DFT results

Compound	Symmetry	System	Theory	Remark	Result	measured
SnAg₂Cs₂Te₄	Fmm2, #42	-	r2SCAN+rVV10	-	electron density of states mass 0.43 m_e; effective density of conduction states at 300 K 7.2e+18 per cm³; distance to the next conduction band 1.75 eV; hole mass 0.73 m_e; hole density of states mass 1.2 m_e; effective density of valence states at 300 K 3.1e+19 per cm³	-
ZrHf₃O₈	P1, #1	vacant Zr site (VZr)	r2SCAN with HSE06 band edges	-	transition level above valence band (-2/-3) 1.73 eV; transition level below conduction band (-2/-3) 4.05 eV; transition level above valence band (-3/-4) 1.86 eV; transition level below conduction band (-3/-4) 3.92 eV	-
Ni₂ThP₂	Pnma, #62	-	r2SCAN	-	band centre from the Fermi level (filled shells, P 3p) -4.27 eV	-
Ga4SbAs3	P-43m	-	r2SCAN+rVV10	-	field gradient Vzz (Ga) -0.98 ×10²¹ V/m²; field gradient's asymmetry (Ga) 0.00; quadrupole coupling size (Ga) 4.06 MHz; highest NQR line (Ga) 2.03 MHz; field gradient Vzz (Sb) 0.00 ×10²¹ V/m²; field gradient Vzz (As) 2.59 ×10²¹ V/m²	-
AlCo₄Ni₃	P4/mmm, #123	-	r2SCAN	-	density 8.305 g/cm³; mean distance to the nearest neighbour 2.428 Å; lattice constant a 3.434 Å; lattice constant c 7.440 Å; mean distance from the Ni site to its 8 nearest neighbours 2.472 Å	-
ZnCd₂Se₃	I-4m2, #119	at a pressure of 3 GPa	r2SCAN0	-	computed band gap 2.7 eV	ZnCd2Se3 (alloy, P63mc) at ambient pressure: band gap 1.99 eV (295 K, photoluminescence)
CuNbSi	P4/nmm, #129	-	PBEsol	-	logarithmic mean energy of the phonons that couple 22.1 meV; product of λ and the phonons' mean square energy 96 meV²	-
NiAs-type MnSe	-	-	r2SCAN	-	net moment 0.0 μB per atom	-
HfS₃	P2₁/m, #11	ε_[010] = +1.5%, uniaxial	HSE06+D3	-	computed smallest direct gap 2.061 eV; energy relative to the unstrained cell 2.089 meV/atom; uniaxial stress, positive in tension 2.254 GPa	HfS3 (monoclinic ZrSe3-type, P21/m): smallest direct gap 2.3 eV (nanostructure, UV-vis-NIR absorption)
NH₅AlBP₂O₉	P2₁/c, #14	-	r2SCAN	-	shear modulus 37.8 GPa; Young's modulus 92.1 GPa; Poisson ratio 0.22; density 2.46 g/cm³; hydrostatic bulk modulus 44.7 GPa; universal anisotropy index 2.1	-
AlCu₂TeSe₂	Cmc2₁, #36	-	r2SCAN	-	electrons per atom (filled shells, Cu 3d) 9.7; band centre from the Fermi level (filled shells, Cu 3d) -2.10 eV; electrons per atom (filled shells, Al 3p) 1.8; electrons per atom (filled shells, Te 5s) 1.7; band centre from the Fermi level (filled shells, Te 5s) -11.45 eV; electrons per atom (filled shells, Te 5p) 4.5	-
HgAg₂SiTe₄	I-42m, #121	-	r2SCAN	doubtful: the gap is so narrow that the bands may be inverted	mean electron mass 0.04 electron masses	-
NiAs-type ScTe	-	ε_[11-20] = +3%, uniaxial	LDA	-	density of states within about 0.2 eV of the Fermi level 0.805 states/eV per atom; energy relative to the unstrained cell 4.999 meV/atom; uniaxial stress, positive in tension 1.986 GPa	-
bilayer CuTe	-	-	r2SCAN+rVV10	this method failed a lab check: work of separation	work of separation 0.336 J/m²	-
MoTaAs₂	Imm2, #44	-	r2SCAN	-	lattice constant a 3.375 Å; lattice constant b 3.428 Å; lattice constant c 11.58 Å; density 10.57 g/cm³; mean distance to the nearest neighbour 2.578 Å; shortest distance from As to its first shell of neighbours 2.568 Å	-
bixbyite Al2O3	Ia-3	-	a learned potential	-	height above the crystal of the lowest other structure that a search finds, as a learned potential, and not DFT, relaxes both -45 meV per atom	-